Computed values

tetragonal ZrNbSn [I4/mmm] (+1% equibiaxial strain in (110)) was studied in HSE, where its atomic volume equals 21.3 Å³/atom. Ba2LaPd4Sn3 [P-4m2] was studied in r²SCAN, where its atomic volume equals 25.8 Å³/atom. Within r²SCAN+rVV10, orthorhombic Hf3TaNi2 [Fmm2] is found to have an atomic volume of 16.8 Å³/atom. Within r²SCAN, hexagonal La3MnAlS7 [P63] (spin-unpolarized) is found to have an atomic volume of 22.3 Å³/atom. Within HSE06+D3, monoclinic As16S17 [P2] is found to have an atomic volume of 24.1 Å³/atom. SrSnC [P4/nmm] was studied in GGA-PBEsol, where its atomic volume equals 22.3 Å³/atom. monoclinic NaCo(SO4)2 [C2/m] was studied in r²SCAN+U, where its atomic volume equals 12.1 Å³/atom. Within r²SCAN, tetragonal VW5Mo4 [P4/mmm] is found to have an atomic volume of 15.5 Å³/atom. Ti2Al3 [P4/m] was studied in r²SCAN, where its atomic volume equals 15.9 Å³/atom. tetragonal Nb2Pd [I4/mcm] was studied in HSE12, where its atomic volume equals 17.2 Å³/atom. Within r²SCAN, tetragonal Ba2Si2Te [I-42d] is found to have an atomic volume of 39.9 Å³/atom. When SiS2 (I-42d) is measured, the volume is 21.34 Å³/atom (diffraction). Within r²SCAN+D3(BJ), tetragonal SiS2 (silicon disulfide) [P42/nmc] is found to have an atomic volume of 20.7 Å³/atom. Within r²SCAN, tetragonal Y2MgRu [P4/mmm] is found to have an atomic volume of 24.2 Å³/atom. Within r²SCAN+rVV10, tetragonal MgNb2Ir3 [P4/mmm] is found to have an atomic volume of 15.5 Å³/atom. triclinic NaLa(SeO4)2 [P-1] was studied in r²SCAN, where its atomic volume equals 14.6 Å³/atom. Within PET-MAD-S 1.6 (machine-learned potential), orthorhombic InGaAl2P4 [Pmm2] is found to have an atomic volume of 21.6 Å³/atom. orthorhombic Y2Se2S [Immm] was studied in r²SCAN+rVV10, where its atomic volume equals 27.4 Å³/atom. D022 niobium trialuminide [I4/mmm] ([100] axis strained uniaxially by -1%) was studied in r²SCAN, where its atomic volume equals 15.7 Å³/atom. tetragonal La3Ga2 [I4/mmm] (+3% equibiaxial strain in (001)) was studied in r²SCAN+SOC, where its atomic volume equals 28.5 Å³/atom. Within GGA-PBEsol, FeCo3Au3 [Cm] is found to have an atomic volume of 13.6 Å³/atom. Within rVV10, trigonal Zr3S2Se4 [P3m1] is found to have an atomic volume of 25.0 Å³/atom. As measured, unstrained C14H12N2O4 (P-1) has a volume of 9.71 Å³/atom (173 K, diffraction). C14H12N2O4 [P-1] (-1.6% biaxial strain in the (001) plane) was studied in HSE06+D3, where its atomic volume equals 9.4 Å³/atom. When TaO (Fm-3m) is measured, the volume is 10.50 Å³/atom (diffraction). cubic TaO (tantalum monoxide) [Pm-3m] was studied in r²SCAN, where its atomic volume equals 12.4 Å³/atom. Within r²SCAN, tetragonal ScMg3Cu4 [P4/mmm] is found to have an atomic volume of 15.7 Å³/atom. Within r²SCAN, monoclinic ordered Mg0.6Zn0.4O [C2/m] is found to have an atomic volume of 9.5 Å³/atom. Within r²SCAN, Ba2Zn4BiP3 [C222] is found to have an atomic volume of 22.5 Å³/atom. In the lab, unstrained MoO3 (Pnma) shows a volume of 12.68 Å³/atom (293 K, diffraction). orthorhombic MoO3 (molybdenum trioxide) [Cmcm] ([100] axis strained uniaxially by +1%) was studied in rev-vdW-DF2, where its atomic volume equals 12.8 Å³/atom. A random mixed crystal of Cu2GeSe0.733S2.267 [Imm2] was studied in r²SCAN, where its atomic volume equals 19.1 Å³/atom. Within r²SCAN+U, tetragonal Ba3CrO5 [I4/mcm] is found to have an atomic volume of 17.3 Å³/atom. Within HSE, orthorhombic MgZn2N2 [Pmma] is found to have an atomic volume of 11.9 Å³/atom. Within r²SCAN+U, monoclinic Mn2F5 [C2/c] is found to have an atomic volume of 11.1 Å³/atom. Within r²SCAN, monoclinic Na2CdPt2O6 [C2/m] is found to have an atomic volume of 12.7 Å³/atom.